Computed values

DFT (PBEsol) gives RuNiSi₂ (space group No. 123) a B_0 of 237 GPa. r2SCAN+rVV10 gives ilmenite-type TlSbO₃ a formation enthalpy of -1.43 eV per atom. DFT (r2SCAN) predicts that Ac₃GaBr₃ (space group No. 221) has a phonon-limited resistivity at room temperature along the most conductive direction (r2SCAN) of 42.63 micro-ohm cm. DFT (r2SCAN) predicts that Tl₂Pt₃S₄ (space group No. 69) has a D_calc of 8.94 g/cm3, an E_hull (compound itself excluded from the hull) of 81 meV/atom and an E_coh of 4.12 eV per atom. When Ag (Fm-3m) is measured, the volume is 16.87 Å³/atom (diffraction). PBEsol+SOC gives fcc silver a volume of 16.6 A^3/atom. DFT (PBE) gives Pb6Ge4Te5S5 (space group Cm) a D_calc of 6.85 g/cm3, an E_hull (compound itself excluded from the hull) of 29 meV/atom and an E_coh of 3.34 eV per atom. linear response in PBEsol gives Zr6OsBi2 (space group P-62m) an electron-phonon coupling constant λ of 1.04. DFT (PBEsol) predicts that ordered AlAs₀.₅Sb₀.₅ (space group No. 115) (uniaxial [001] strain of +1.2%) has an average transverse strain of -0.394 %. r2SCAN+rVV10 gives VTcI₆ (space group No. 11) a formation enthalpy of -0.49 eV per atom. DFT (r2SCAN) predicts that Si: silicon with 1 B, 1 O and 1 H added, and 2 Si removed, structure 755b83 has an energy relative to the starting structure of -0.31 eV. r2SCAN+rVV10 predicts that TlC₄F (space group No. 1) has a D_calc of 5.53 g/cm3, an E_coh of 6.25 eV per atom and a D(E_F) of 0.004 per eV per atom. r2SCAN+rVV10 gives NiCoFe2Se8 (space group P21/c) a D_calc of 7.19 g/cm3, an E_hull (compound itself excluded from the hull) of 23 meV/atom, an E_coh of 3.77 eV per atom and a D(E_F) of 0.15 per eV per atom. DFT (r2SCAN) gives RbCrMo₂O₈ (space group No. 147) a D_calc of 3.77 g/cm3, an E_hull (compound itself excluded from the hull) of -23 meV/atom and an E_coh of 5.44 eV per atom. r2SCAN+U gives Fe₂Cr₂O₅F₃ (space group No. 38) a magnetization M of 0.42 Bohr magnetons per atom. Experiment gives CuI (F-43m) a band gap of 3.12 eV. rSCAN gives zinc-blende copper(I) iodide a calculated E_g of 1.66 eV. DFT (PBE) predicts that Ba3Al3Si2GeH3 (space group R3) has a conduction-band effective mass of 0.26 mₑ. PET-OMAD-S (machine-learned potential) gives Mo₂AsN (space group No. 187) a B_0 of 254 GPa. DFT (PBEsol) predicts that SrHg2Tl (space group Fm-3m) (wavelength: 532, thickness: 10) has a plasma energy (minimum over polarisation directions) of 6.43 eV, a reflectance at 532 nm of 61 %, a plasmonic figure of merit −ε′/ε″ at 532 nm of 0.33, a lightness in CIE L*a*b* colour space of 79, a CIELAB red–green component of -4 and a b* of -7. DFT (r2SCAN) predicts that NpCu₂Si₂ (space group No. 139) (nonmagnetic calculation) has a formation enthalpy of -0.07 eV per atom. DFT (PBE) gives KLiGaH₅ (space group No. 146) a D_calc of 1.57 g/cm3, an E_hull (compound itself excluded from the hull) of 107 meV/atom and an E_coh of 2.19 eV per atom. Experimentally, In0.5Ga0.5N (alloy, wurtzite, P63mc) has a band gap of 1.75 eV (film, 295 K, optical absorption). GW (G₀W₀@PBE) predicts that ordered In₀.₅Ga₀.₅N (space group No. 115) has a calculated min. direct gap of 0.895 eV. DFT (r2SCAN) predicts that BiMg₂AlS₅ (space group No. 156) has a D_calc of 3.80 g/cm3, an E_hull (compound itself excluded from the hull) of 45 meV/atom and an E_coh of 3.85 eV per atom. DFT (r2SCAN) predicts that MnZn2As2 (space group P-3m1) has a D_calc of 5.99 g/cm3, an E_coh of 2.63 eV per atom and a D(E_F) of 0.02 per eV per atom. r2SCAN+U predicts that Na3Mn2SbO6 (space group C2/m) has a D_calc of 4.68 g/cm3 and an E_hull (compound itself excluded from the hull) of -34 meV/atom.